Mo2Sn3Sb (Fmm2) was studied in BEEF-vdW, where its density of states within about 0.2 eV of the Fermi energy equals 0.526 states/eV per atom.
Within r2SCAN meta-GGA, ScY₃S₆ (R3̄, #148) (evaluated at temperature T = 600 K) is found to have a median phonon mean free path for heat conduction of 43 nm, a median velocity of the phonons responsible for heat conduction of 2.7 km s⁻¹ and a τ_median of heat-conducting phonons of 12 ps.
Within HSE06 hybrid DFT, Fe at the Co position (next to 2 B) in Ga₂Co₂₁B₆ (Fm3̄m, #225) (1 in every 21 substituted) (remark: doubtful: the cells may be in different spin or electronic states, so their differences needn't come from the stated change) is found to have a density of states within about 0.4 eV of the Fermi energy of 0.178 states/eV per atom, a spin polarisation of the electronic states near the Fermi level of 4.72 %, a cell spin magnetic moment of 38.03 μ_B and a maximum local spin moment of 3.240 μ_B.
Within r2SCAN meta-GGA, RbKRh2O4 (P-6m2) is found to have an electron effective mass for density of states calculations of 5.8 m_0, a 300 K effective density of conduction-band states NC of 3.5e+20 cm^-3, an energy separation to the next conduction band of 0.01 eV, a mh* of 6.0 m_0, a mh* (DOS) of 11 m_0 and a 300 K effective density of valence-band states NV of 9.6e+20 cm^-3.
KBOC (R3m, #160) was studied in HSE06 hybrid DFT, where its theoretical direct band gap equals 6.93 eV and its theoretical SOC-corrected band gap equals 6.91 eV.
manganous oxide (R3̄m, #166) (biaxial ε∥ = -1.2%, (0001) plane) was studied in r2SCAN meta-GGA, where its cell volume per atom equals 10.6 Å3/atom. In the lab, unstrained MnO (Fm-3m) shows a volume of 10.99 Å³/atom (diffraction).
Zr₄PN₂S (P6̄m2, #187) was studied in r2SCAN meta-GGA, where its nearest-neighbour Zr–N distance equals 2.30 Å, its nearest-neighbour Zr–P distance equals 2.66 Å and its nearest-neighbour Zr–S distance equals 2.67 Å.
Within r2SCAN meta-GGA, Y₂SiO₇C (P1̄, #2) is found to have a frequency ω of the strongest infrared-active mode of 1472 1/cm, an infrared intensity IIR of the strongest IR-active phonon of 1642 km/mol, a sum of infrared (IR) band intensities of 9503 km/mol and a wavenumber of the highest-lying longitudinal polar phonon of 1548 1/cm.
Within r2SCAN meta-GGA, In₃Y₃Ca₂Te₈ (R3̄m, #166) (temperature: 300) is found to have a largest principal value of the r2SCAN BTE lattice thermal conductivity tensor at room temperature of 1.41 W/(m·K), an isotropic average of the lattice thermal conductivity tensor at room temperature without isotopic disorder (phonon Boltzmann equation, r2SCAN meta-GGA) of 1.42 W/(m·K), a 4ph share of heat-carrying phonon scattering at room temperature in r2SCAN of 13 %, a phonon mean free path at 50% cumulative lattice thermal conductivity at room temperature (BTE, r2SCAN) of 17.2 nm, a lattice thermal conductivity κa at room temperature from r2SCAN BTE calculations of 1.41 W/(m·K) and a lattice thermal conductivity along the b axis at room temperature (BTE, r2SCAN) of 1.41 W/(m·K).
Within r2SCAN with HSE06's shift, amorphous Al42Si30B28 oxide (remark: a learned potential made the glass) is found to have a theoretical Tauc bandgap Eg of 6.61 eV and an index of refraction at 633 nm of 1.546.
Within r2SCAN meta-GGA, Sn₂Pd₂Mg₂Sr (R3̄m, #166) is found to have a Sn-site Vzz of -4.87 ×10²¹ V/m² and a Sn-site field-gradient asymmetry parameter of 0.00.
KCsC₄N₆ (C2/c, #15) was studied in HSE06 hybrid DFT, where its theoretical band-gap energy equals 5.62 eV.
Within r2SCAN meta-GGA, cubic dysprosium sesquioxide is found to have a direction-averaged coefficient of linear thermal expansion (CLTE) at room temperature of 6.3 ppm/K, an average linear CTE (300–1000 K) of 7.4 ppm/K, a fully quasi-harmonic thermal expansion coefficient at room temperature of 6.5 ppm/K, an average Gruneisen parameter at room temperature of 1.28, an isochoric temperature derivative of pressure at room temperature of 2.9 MPa/K and a volumetric expansion from zero-point vibrations relative to the static lattice of 0.57 % of volume. Experiment gives it a linear thermal expansion coefficient of 7.74 10⁻⁶/K and a Grüneisen parameter of 1.214 (Mn2O3 type, polycrystal, 298 K).
α-manganese(II) molybdate was studied in r2SCANh, where its theoretical direct band gap equals 3.10 eV, its theoretical SOC-corrected band gap equals 3.10 eV, its ρ equals 4.19 g cm⁻³ and its decomposition energy ΔEd (compound minus competing phases) equals 11 meV per atom. In the lab, it shows a density of 4.178 g/cm³ (α, from lattice constants).
IrPTe (Pca2₁, #29) was studied in r2SCAN meta-GGA, where its B/G equals 1.47, its longitudinal speed of sound equals 5.48 km s⁻¹, its transverse speed of sound equals 3.27 km s⁻¹, its average sound velocity equals 3.62 km s⁻¹, its TD equals 406 K and its minimum lattice thermal conductivity κ_min equals 0.95 W/(m·K).
C₇BrF₄N (Pna2₁, #33) (at 3 GPa) was studied in rVV10, where its theoretical band-gap energy equals 2.79 eV.
AgPd₁₂Zr₃ (P4/mmm, #123) was studied in r2SCAN meta-GGA, where its modulus of rigidity (G) equals 73.7 GPa, its modulus of elasticity in tension equals 194 GPa, its Poisson's ratio ν equals 0.31, its ρ equals 10.8 g cm⁻³, its B equals 173 GPa and its elastic anisotropy (universal index) equals 0.43.
ZnGa₃Ca₂ (Cm, #8) was studied in r2SCAN+D3(BJ), where its theoretical band-gap energy equals 0.00 eV.
ZnCdO₂ (C222, #21) was studied in PET-MAD-S 1.6 (machine-learned potential), where its average lattice thermal conductivity at room temperature equals 9.832 W/(m·K) and its isotropic average of the lattice thermal conductivity tensor at room temperature in the absence of isotopic disorder equals 10.19 W/(m·K).
Within r2SCAN meta-GGA, a-SiO₂/largely crystalline HfO₂ with a dipole layer of mixed oxide, 50% Mg plus 50% Sc, dosed at 10.9×10¹⁴ cations cm⁻² (remark: a learned potential made the glass; this method failed its lab check) is found to have a threshold voltage shift ΔVth of -0.558 V, an added stack thickness Δt of 2.678 Å and a formation energy E_f per cation (crystalline oxide reference) of 0.165 eV.
BiOCl/MgAl₂S₄ bilayer was studied in r2SCAN+rVV10 with HSE06 band edges, where its conduction band offset ΔEc (positive if lower in MgAl₂S₄) equals -1.79 eV.
Within r2SCAN meta-GGA, Rh₃Mg₂Ge (P3̄m1, #164) is found to have a Mg-site Vzz of 0.02 ×10²¹ V/m², a Ge-site Vzz of -0.40 ×10²¹ V/m², a Ge-site field-gradient asymmetry parameter of 0.00, a Ge quadrupolar coupling magnitude of 1.89 MHz and a highest ν_NQR(Ge) of 0.315 MHz.
FeBaBP₂O₉ (P1̄, #2) was studied in r2SCAN+U, where its energy above the convex hull equals 23 meV per atom and its ρ equals 3.97 g cm⁻³.
RbYS₂O₈ (P3̄, #147) was studied in r2SCAN meta-GGA, where its conduction-band effective mass parallel to the ab plane equals 2.0 m_0 and its effective mass of electrons along the crystallographic c axis equals 6.2 m_0.